Simulation summary

According to HSE, KTh2V3O12 (I41/a) has a computed band gap of 4.37 eV.
According to r²SCAN, La2MgMnNi8 (P-4m2) has a magnetic moment of 0.54 μB per atom.
According to r²SCAN, Cs2TiS3 (I4mm) has a formation energy of -1.43 eV per atom.
According to r²SCAN, KZnScTe3 (Cmcm) has a magnetic moment of 0.00 μB per atom.
According to r2SCAN+rVV10, CsCuO2 (Cmcm) has a density of 4.44 g/cm³, an energy above competing phases of -55 meV/atom and a cohesive energy of 3.82 eV/atom.
According to HSE, PbICl (lead chloroiodide) (Amm2) has a computed least direct gap of 3.15 eV.
At the GGA-PBEsol level, ordered CuBr0.25Cl0.75 (P-43m) shows an electron effective mass of 0.18 electron masses.
At the PBEsol, quasi-harmonic to first order level, SrAs2O6 (P-31m) shows a mean linear thermal expansion at 300 K by PBEsol of 6.1 10⁻⁶/K, a mean linear thermal expansion from 300 to 1000 K by PBEsol of 7.6 10⁻⁶/K, a mean Grüneisen parameter at 300 K by PBEsol of 0.84, a thermal expansion along a at 300 K by PBEsol of 6.2 10⁻⁶/K, a thermal expansion along b at 300 K by PBEsol of 6.2 10⁻⁶/K and a thermal expansion along c at 300 K by PBEsol of 5.8 10⁻⁶/K.
Experiment gives ZnS (F-43m) a volume of 20.51 Å³/atom (diffraction). According to GGA-PBEsol, zinc-blende ZnS (F-43m) has a volume of 19.2 Å³ per atom.
According to r2SCAN+SOC, CaZn2Sb2 (P-3m1) (+1% equibiaxial strain in (0001)) (remark: doubtful) has a density of states within about 0.2 eV of the Fermi level of 0.025 states/eV per atom.
According to HSE06@PBE, ordered Ge0.5Si0.5C (P-6m2) has a computed smallest direct gap of 2.308 eV.
At the r²SCAN level, L10 PdAu (P4/mmm) (remark: doubtful) shows a density of states within about 0.4 eV of the Fermi level of 0.847 states/eV per atom.